Computed values

## Sr3Ge4Si2 [C2/m]
r2SCAN results
distance to the convex hull: 80 meV atom⁻¹
crystal binding energy relative to isolated atoms: 3.80 eV/atom
total DOS at the Fermi energy: 0.33 per eV per atom
bare electronic specific heat coefficient γ: 7.11 mJ/(mol K²)
crystallographic density Dx: 4.48 g/cc

## Ca2Rh4ZnAs3 [P-4m2]
r2SCAN results
distance to the convex hull: 32 meV atom⁻¹
crystal binding energy relative to isolated atoms: 4.43 eV/atom
total DOS at the Fermi energy: 0.48 per eV per atom
bare electronic specific heat coefficient γ: 11.3 mJ/(mol K²)
crystallographic density Dx: 7.39 g/cc

## ZrZn2Ga [P4/mmm]
r2SCAN results
distance to the convex hull: 0.0 meV atom⁻¹
crystal binding energy relative to isolated atoms: 3.34 eV/atom
total DOS at the Fermi energy: 0.29 per eV per atom
bare electronic specific heat coefficient γ: 2.72 mJ/(mol K²)
crystallographic density Dx: 7.39 g/cc

## HfNiRhPt [Pmmm]
r2SCAN results
distance to the convex hull: 0.0 meV atom⁻¹
crystal binding energy relative to isolated atoms: 6.41 eV/atom
total DOS at the Fermi energy: 0.42 per eV per atom
bare electronic specific heat coefficient γ: 4.00 mJ/(mol K²)
crystallographic density Dx: 15.16 g/cc
formation energy per atom including spin-orbit coupling: -0.869 eV/atom

## Hf4CuGe4 [C2/m]
r2SCAN results
distance to the convex hull: 19 meV atom⁻¹
crystal binding energy relative to isolated atoms: 5.61 eV/atom
total DOS at the Fermi energy: 0.36 per eV per atom
bare electronic specific heat coefficient γ: 7.65 mJ/(mol K²)
crystallographic density Dx: 11.34 g/cc
formation energy per atom including spin-orbit coupling: -0.626 eV/atom

## Hf4Co3Ni [R-3m]
r2SCAN results
distance to the convex hull: 48 meV atom⁻¹
crystal binding energy relative to isolated atoms: 5.92 eV/atom
total DOS at the Fermi energy: 0.61 per eV per atom
bare electronic specific heat coefficient γ: 11.52 mJ/(mol K²)
crystallographic density Dx: 12.4 g/cc
formation energy per atom including spin-orbit coupling: -0.396 eV/atom

## Ru2HfIn [Fm-3m]
r2SCAN results
distance to the convex hull: 42 meV atom⁻¹
crystal binding energy relative to isolated atoms: 5.83 eV/atom
total DOS at the Fermi energy: 0.95 per eV per atom
bare electronic specific heat coefficient γ: 8.96 mJ/(mol K²)
crystallographic density Dx: 12.42 g/cc
formation energy per atom including spin-orbit coupling: -0.494 eV/atom

## Sr2Ru12P7 [P-6]
r2SCAN results
distance to the convex hull: 40 meV atom⁻¹
crystal binding energy relative to isolated atoms: 5.55 eV/atom
total DOS at the Fermi energy: 0.50 per eV per atom
bare electronic specific heat coefficient γ: 24.8 mJ/(mol K²)
crystallographic density Dx: 8.71 g/cc

## Ca2Ga3Al4Ge [P-4m2]
r2SCAN results
distance to the convex hull: 94 meV atom⁻¹
crystal binding energy relative to isolated atoms: 3.42 eV/atom
total DOS at the Fermi energy: 0.20 per eV per atom
bare electronic specific heat coefficient γ: 4.8 mJ/(mol K²)
crystallographic density Dx: 3.84 g/cc

## Zr2ZnN [P6_3/mmc]
r2SCAN results
distance to the convex hull: 113 meV atom⁻¹
crystal binding energy relative to isolated atoms: 5.47 eV/atom
total DOS at the Fermi energy: 0.38 per eV per atom
bare electronic specific heat coefficient γ: 3.64 mJ/(mol K²)
crystallographic density Dx: 6.67 g/cc

## Zr2Au [I4/mmm]
r2SCAN results
distance to the convex hull: 0.0 meV atom⁻¹
crystal binding energy relative to isolated atoms: 5.39 eV/atom
total DOS at the Fermi energy: 0.42 per eV per atom
bare electronic specific heat coefficient γ: 2.94 mJ/(mol K²)
crystallographic density Dx: 9.93 g/cc
formation energy per atom including spin-orbit coupling: -0.471 eV/atom

## BiNpPuO2 [Cmcm]
r2SCAN results
distance to the convex hull: 0.0 meV atom⁻¹
crystal binding energy relative to isolated atoms: 5.73 eV/atom
total DOS at the Fermi energy: 0.65 per eV per atom
bare electronic specific heat coefficient γ: 7.60 mJ/(mol K²)
crystallographic density Dx: 11.44 g/cc
formation energy per atom including spin-orbit coupling: -2.608 eV/atom

## CsCl-type YbPd
r2SCAN results
distance to the convex hull: 16 meV atom⁻¹
crystal binding energy relative to isolated atoms: 3.89 eV/atom
total DOS at the Fermi energy: 2.22 per eV per atom
bare electronic specific heat coefficient γ: 10.48 mJ/(mol K²)
crystallographic density Dx: 11.15 g/cc
formation energy per atom including spin-orbit coupling: -0.857 eV/atom
lab value: Sommerfeld coefficient 220 mJ/(mol K²) (CsCl-type, polycrystal, residual C/T as T approaches 0 K, in magnetically ordered state, approximate, specific heat), formation enthalpy -132 kJ/mol (Knudsen effusion mass loss and mass spectrometry)

## La2PtGa7 [P-4m2]
r2SCAN results
distance to the convex hull: 53 meV atom⁻¹
crystal binding energy relative to isolated atoms: 4.05 eV/atom
total DOS at the Fermi energy: 0.37 per eV per atom
bare electronic specific heat coefficient γ: 8.8 mJ/(mol K²)
crystallographic density Dx: 7.98 g/cc
formation energy per atom including spin-orbit coupling: -0.708 eV/atom

## Fe3Al [R-3m]
r2SCAN results
distance to the convex hull: 56 meV atom⁻¹
crystal binding energy relative to isolated atoms: 4.53 eV/atom
total DOS at the Fermi energy: 0.45 per eV per atom
bare electronic specific heat coefficient γ: 4.28 mJ/(mol K²)
crystallographic density Dx: 6.58 g/cc
lab value: Fe3Al (DO3, Fm-3m): density 6.72 g/cm³ (listed for Cr-containing Fe3Al (about 5% Cr, minor Mo, Nb, Zr, B))

## Mg2RuZn6 [C2/m]
r2SCAN results
distance to the convex hull: 84 meV atom⁻¹
crystal binding energy relative to isolated atoms: 2.17 eV/atom
total DOS at the Fermi energy: 0.28 per eV per atom
bare electronic specific heat coefficient γ: 5.85 mJ/(mol K²)
crystallographic density Dx: 6.19 g/cc

## Sc3RuC4 [C2/m]
r2SCAN results
distance to the convex hull: 0.0 meV atom⁻¹
crystal binding energy relative to isolated atoms: 6.69 eV/atom
total DOS at the Fermi energy: 0.24 per eV per atom
bare electronic specific heat coefficient γ: 4.48 mJ/(mol K²)
crystallographic density Dx: 5.11 g/cc

## scandium monotelluride (ScTe) [Fm-3m]
r2SCAN+rVV10 results
distance to the convex hull: 76 meV atom⁻¹
crystal binding energy relative to isolated atoms: 4.65 eV/atom
total DOS at the Fermi energy: 0.73 per eV per atom
bare electronic specific heat coefficient γ: 3.42 mJ/(mol K²)
crystallographic density Dx: 5.70 g/cc
formation energy per atom including spin-orbit coupling: -1.277 eV/atom
lab value: ScTe (hexagonal, P63/mmc): density 5.65 g/cm³ (298 K)

## YSc2HfRh4 [R-3m]
r2SCAN results
distance to the convex hull: 19 meV atom⁻¹
crystal binding energy relative to isolated atoms: 6.01 eV/atom
total DOS at the Fermi energy: 0.61 per eV per atom
bare electronic specific heat coefficient γ: 11.52 mJ/(mol K²)
crystallographic density Dx: 9.05 g/cc
formation energy per atom including spin-orbit coupling: -0.973 eV/atom

## LaZnSbS [R-3m]
r2SCAN+rVV10 results
distance to the convex hull: 66 meV atom⁻¹
crystal binding energy relative to isolated atoms: 4.27 eV/atom
total DOS at the Fermi energy: 0.011 per eV per atom
bare electronic specific heat coefficient γ: 0.12 mJ/(mol K²)
crystallographic density Dx: 5.59 g/cc
formation energy per atom including spin-orbit coupling: -1.319 eV/atom

## CeGdSi2I2 [P3m1]
r2SCAN+rVV10 results
distance to the convex hull: 3 meV atom⁻¹
crystal binding energy relative to isolated atoms: 4.70 eV/atom
total DOS at the Fermi energy: 0.38 per eV per atom
bare electronic specific heat coefficient γ: 5.46 mJ/(mol K²)
crystallographic density Dx: 5.88 g/cc
formation energy per atom including spin-orbit coupling: -1.165 eV/atom

## YPt2Ge [Cmcm]
r2SCAN results
distance to the convex hull: 9 meV atom⁻¹
crystal binding energy relative to isolated atoms: 5.93 eV/atom
total DOS at the Fermi energy: 0.32 per eV per atom
bare electronic specific heat coefficient γ: 3.08 mJ/(mol K²)
crystallographic density Dx: 12.71 g/cc
formation energy per atom including spin-orbit coupling: -1.062 eV/atom

## Sc4GeS2 [Cmcm]
r2SCAN results
distance to the convex hull: 27 meV atom⁻¹
crystal binding energy relative to isolated atoms: 5.24 eV/atom
total DOS at the Fermi energy: 0.65 per eV per atom
bare electronic specific heat coefficient γ: 10.78 mJ/(mol K²)
crystallographic density Dx: 3.87 g/cc

## Eu5Ge3 [I4/mcm]
r2SCAN results
distance to the convex hull: 0.0 meV atom⁻¹
crystal binding energy relative to isolated atoms: 3.56 eV/atom
total DOS at the Fermi energy: 0.96 per eV per atom
bare electronic specific heat coefficient γ: 18.08 mJ/(mol K²)
crystallographic density Dx: 7.02 g/cc

## LaPS [Pnma]
r2SCAN results
distance to the convex hull: 62 meV atom⁻¹
crystal binding energy relative to isolated atoms: 5.26 eV/atom
total DOS at the Fermi energy: 0.005 per eV per atom
bare electronic specific heat coefficient γ: 0.036 mJ/(mol K²)
crystallographic density Dx: 4.87 g/cc

## SrAu12Al6 [R-3m]
r2SCAN results
distance to the convex hull: 63 meV atom⁻¹
crystal binding energy relative to isolated atoms: 3.76 eV/atom
total DOS at the Fermi energy: 0.27 per eV per atom
bare electronic specific heat coefficient γ: 12.3 mJ/(mol K²)
crystallographic density Dx: 12.19 g/cc
formation energy per atom including spin-orbit coupling: -0.386 eV/atom

## Cr2RuC [R3m]
r2SCAN results
distance to the convex hull: 70 meV atom⁻¹
crystal binding energy relative to isolated atoms: 5.15 eV/atom
total DOS at the Fermi energy: 0.73 per eV per atom
bare electronic specific heat coefficient γ: 6.88 mJ/(mol K²)
crystallographic density Dx: 8.40 g/cc

## Ti2Zn5Sn [Pbam]
r2SCAN results
distance to the convex hull: 0.0 meV atom⁻¹
crystal binding energy relative to isolated atoms: 2.75 eV/atom
total DOS at the Fermi energy: 0.41 per eV per atom
bare electronic specific heat coefficient γ: 7.68 mJ/(mol K²)
crystallographic density Dx: 7.22 g/cc
formation energy per atom including spin-orbit coupling: -0.253 eV/atom

## ordered Ba0.5Ca0.5 [P4/nmm]
r2SCAN results
distance to the convex hull: 21 meV atom⁻¹
crystal binding energy relative to isolated atoms: 2.04 eV/atom
total DOS at the Fermi energy: 0.73 per eV per atom
bare electronic specific heat coefficient γ: 1.73 mJ/(mol K²)
crystallographic density Dx: 2.68 g/cc

## CaIr6Ge3Si [P-6m2]
r2SCAN results
distance to the convex hull: 0.0 meV atom⁻¹
crystal binding energy relative to isolated atoms: 6.14 eV/atom
total DOS at the Fermi energy: 0.31 per eV per atom
bare electronic specific heat coefficient γ: 8.0 mJ/(mol K²)
crystallographic density Dx: 14.13 g/cc
formation energy per atom including spin-orbit coupling: -0.556 eV/atom

## Ni3Au2Zn4 [C2/m]
r2SCAN results
distance to the convex hull: 66 meV atom⁻¹
crystal binding energy relative to isolated atoms: 3.13 eV/atom
total DOS at the Fermi energy: 0.42 per eV per atom
bare electronic specific heat coefficient γ: 8.91 mJ/(mol K²)
crystallographic density Dx: 11.61 g/cc
formation energy per atom including spin-orbit coupling: -0.175 eV/atom

## hexagonal MnNiGe
r2SCAN results
distance to the convex hull: 39 meV atom⁻¹
crystal binding energy relative to isolated atoms: 4.21 eV/atom
total DOS at the Fermi energy: 0.31 per eV per atom
bare electronic specific heat coefficient γ: 2.16 mJ/(mol K²)
crystallographic density Dx: 7.89 g/cc